Experiments find that Pr2Co7B3 (P6/mmm, 24 atoms per cell, 298 K) has a volume of the unit cell of 292.9 Å³.

Experiment gives SiO2 (P42/mnm, 6 atoms per cell, diffraction) a volume of the unit cell of 46.61 Å³.

Experiments find that K5GaSe4 (Pbca, 80 atoms per cell, diffraction) has a volume of the unit cell of 2544 Å³.

Experiments find that C6H4O2N2S (P21/c, 60 atoms per cell, 100 K, diffraction) has a volume of the unit cell of 704.6 Å³.

Experiment gives CaCO3 (calcite, R-3c, hexagonal axes, Z = 6, natural red vein calcite, minor impurities) a volume of the unit cell of 373.8 Å³.

Experiment gives Sr2Pb3 (P4/mbm, Z = 2) a volume of the unit cell of 341.8 Å³.

Experiments find that C3H5ON9 (P-1, 36 atoms per cell, 173 K, diffraction) has a volume of the unit cell of 360.8 Å³.

Experiments find that MnSeO4 (Pnma, 24 atoms per cell, diffraction) has a volume of the unit cell of 321.3 Å³.

Experiments find that Ba (bcc, Im-3m, 2 atoms per cell) has a volume of the unit cell of 128.8 Å³.

Experiments find that FeSb2S4 (Pnma, 28 atoms per cell, diffraction) has a volume of the unit cell of 607.4 Å³.

Experiments find that FeAs (orthorhombic MnP-type, Pnma, 8 atoms per cell, 300 K, Pnma setting, diffraction) has a volume of the unit cell of 110.6 Å³.

Experiments find that PbTiO3 (tetragonal perovskite, P4mm, 5 atoms per cell, 300 K, diffraction) has a volume of the unit cell of 62.5 Å³.

Experiment gives Pb10(PO4)6F2 (apatite, P63/m, Z = 1) a volume of the unit cell of 601.4 Å³.

Experiments find that Te (A8, hexagonal, P3121, 3 atoms per cell, 298 K) has a volume of the unit cell of 101.9 Å³.

Experiment gives BaFe12O19 (P63/mmc, 64 atoms per cell, diffraction) a volume of the unit cell of 688.1 Å³.

Experiment gives K3B6BrO10 (R3m, hexagonal axes, 60 atoms per cell, 293 K, diffraction) a volume of the unit cell of 785 Å³.

Experiments find that BaFeSi4O10 (gillespite, P4/ncc, Z = 4, X-ray diffraction) has a volume of the unit cell of 901.6 Å³.

Experiments find that K4Br2O (I4/mmm, 14 atoms per cell, structure determination) has a volume of the unit cell of 437.5 Å³.

Experiment gives MnOOH (groutite (diaspore type), Pnma, 16 atoms per cell, 298 K, Pnma setting, diffraction) a volume of the unit cell of 139.5 Å³.

Experiment gives SrZn5 (D2d, P6/mmm, Z = 1) a volume of the unit cell of 114.2 Å³.

Experiment gives Sr2TiO4 (tetragonal Ruddlesden-Popper n=1, I4/mmm, 14 atoms per cell, ceramic, powder XRD) a volume of the unit cell of 190.8 Å³.

Experiment gives MnRh2O4 (spinel, Fd-3m, Z = 8) a volume of the unit cell of 638.9 Å³.

Experiment gives Rb2GeF6 (J1_13 type, P-3m1, Z = 1) a volume of the unit cell of 141.3 Å³.

Experiment gives USeO (P4/nmm, 6 atoms per cell, 113 K, diffraction) a volume of the unit cell of 104.9 Å³.

Experiment gives CsAlSi2O6 (I41/acd, 160 atoms per cell, diffraction) a volume of the unit cell of 2594 Å³.

Experiment gives Ni2FeS4 (D7_2, Fd-3m, 56 atoms per cell) a volume of the unit cell of 843.9 Å³.

Experiment gives HoLiF4 (scheelite, I41/a, 24 atoms per cell) a volume of the unit cell of 287.5 Å³.

Experiments find that USiO4 (coffinite, I41/amd, Z = 4) has a volume of the unit cell of 306.4 Å³.

Experiments find that RbF (Fm-3m, 8 atoms per cell, 298 K) has a volume of the unit cell of 179.4 Å³.

Experiments find that CoRhMnSn (F-43m, Z = 4, powder XRD) has a volume of the unit cell of 232.5 Å³.

Experiments find that LuPO4 (I41/amd, 24 atoms per cell, diffraction) has a volume of the unit cell of 273.6 Å³.

Experiments find that Ba2FeMoO6 (Fm-3m, 40 atoms per cell, 298 K) has a volume of the unit cell of 526.5 Å³.